First-principles data

With r²SCAN, we obtain for dilute O substituting for C in trigonal V6C5 (remark: with a chemical potential of -1.06 eV for the replaced atom) a heat of solution with respect to the pure elemental solute of -3.22 eV.

Calculations on Bi2AsTe2SI3 (#156) with rev-vdW-DF2 yield a calculated band gap Eg of 0.76 eV.

With r²SCAN, we obtain for In2Al2NP3 (#5) a calculated band gap Eg of 0.97 eV.

With r²SCAN, we obtain for NbMoIrPt (#47) an orbital-resolved DOS at EF for Nb 4d (eV⁻¹ per Nb atom) of 0.42, an orbital-resolved DOS at EF for Mo 4d (eV⁻¹ per Mo atom) of 0.77, an orbital-resolved DOS at EF for Ir 5d (eV⁻¹ per Ir atom) of 0.29 and an orbital-resolved DOS at EF for Pt 5d (eV⁻¹ per Pt atom) of 0.21.

Calculations on Ca on Hf's site next to interstitial Li in monoclinic HfO2 (P21/c) with HSE (remark: the host may rearrange around Ca_Hf–Li_i(+1)) yield a transition level ε(+1/-1) measured from the VBM of 0.91 eV and a transition level ε(+1/-1) measured down from the CBM of 4.78 eV.

With r²SCAN+rVV10, we obtain for BaNiGa (C2/m) a Vzz at the Ba nucleus of -3.35 ×10²¹ V/m², a Ba quadrupolar asymmetry parameter ηQ of 0.39, a magnitude of CQ(Ba) of 19.1 MHz, a highest Ba NQR frequency of 9.80 MHz, a Vzz at the Ni nucleus of 4.71 ×10²¹ V/m² and a Ni quadrupolar asymmetry parameter ηQ of 0.79.

Calculations on ScCoGa3 (Pm-3m) with r²SCAN yield a V/N of 15.0 Å^3/atom.

With GGA-PBEsol, we obtain for Cu2InAlS2Se2 (P1) (at 4.5 GPa) a V/N of 19.9 Å^3/atom.

Calculations on BaCa3Ir (#194) with r²SCAN yield a site-projected magnetic moment of Ba of 0.14 Bohr magnetons and a site-projected magnetic moment of Ir of 0.06 Bohr magnetons.

In experiments on MgGeN2 (Pna21), the band gap is 4.28 eV (film, optical transmittance). Calculations on MgGeN2 (#122) ((110)-plane biaxial strain: -3.6%) with HSE yield a calculated lowest direct band-gap energy E_dir of 4.204 eV.

With r²SCAN, we obtain for anti-CdI2-type Ti2O an orbital-resolved DOS at EF for Ti 3d (eV⁻¹ per Ti atom) of 0.44 and an orbital-resolved DOS at EF for O 2p (eV⁻¹ per O atom) of 0.032.

With r²SCAN, we obtain for Fe2GeS4 (Pnma) an elastic stiffness constant C44 of 23.2 GPa, an elastic stiffness constant C55 of 28.1 GPa and an elastic stiffness constant C66 of 23.9 GPa.

With r²SCAN+rVV10, we obtain for In2SbP (#122) an enthalpy of formation of -0.26 eV/atom.

Calculations on GaPSe4 (#82) with r²SCAN+rVV10 yield a largest phonon frequency in the Brillouin zone of 456 cm-1, a maximum ωLO(Γ) of 440 cm-1, a first moment of the normalized phonon density of states of 185 cm-1, a Debye temp. (from avg. phonon frequency) of 355 K, a maximum phonon gap of 130 cm-1 and a vibrational zero-point energy of 34.4 meV atom⁻¹.

Calculations on Sr5(AsO4)3Cl (#176) with r²SCAN yield an E_above_hull of 0.0 meV atom⁻¹, a cohesive energy (E_coh) of 5.09 eV/atom and a mass per unit volume of 4.49 g/cm^3.

Calculations on KMg(SO4)2 (P-1) with r²SCAN yield a hole effective mass at 13° from [10−1] of 1.3 m_0, a hole mass 13° off the (010) normal of 10 m_0 and a hole effective mass at 16° from [101] of 18 m_0.

Calculations on BaTiAs2O8 (#12) with r²SCAN (remark: without LO-TO splitting) yield a maximum zone-center phonon frequency (no LO-TO splitting) of 946 cm-1.

Calculations on PtTiS4 (#10) with r²SCAN+rVV10 yield a V/N of 19.3 Å^3/atom.

Calculations on ScLiO2 (#166) with LDA yield an average electron effective mass of 0.56 m_0.

With r²SCAN, we obtain for Ac2Ni2Ga (#71) a shear modulus μ of 20 GPa and a modulus of elasticity of 53 GPa.

With HSE06+SOC, we obtain for Cd2ZnTe3 (#9) a σ/τ in the direction of maximum conductivity at zero doping and T = 900 K of 0.00044 ×10¹⁸ per Ω m s, an undoped electrical conductivity over relaxation time along the second principal axis at 900 K of 0.00044 ×10¹⁸ per Ω m s and an undoped electrical conductivity over relaxation time along the third principal axis at 900 K of 0.00044 ×10¹⁸ per Ω m s.

Calculations on NaTlMoBr6 (P-31c) with r²SCAN+U+rVV10 yield a maximum spin moment within an atomic sphere of 2.23 Bohr magnetons.

Calculations on Er substituting for Ba in Ba4Hf3O10 (#139) (4e site, x = 0, y = 0, z = 0.3, in the growth limit that most favours the defect) with r²SCAN with HSE06 band edges yield a ΔEf(q = +1) with the Fermi energy at the VBM of -2.20 eV.

Calculations on Rb2CdSnSe4 (I-42m) with HSE yield a calculated band gap Eg of 2.70 eV.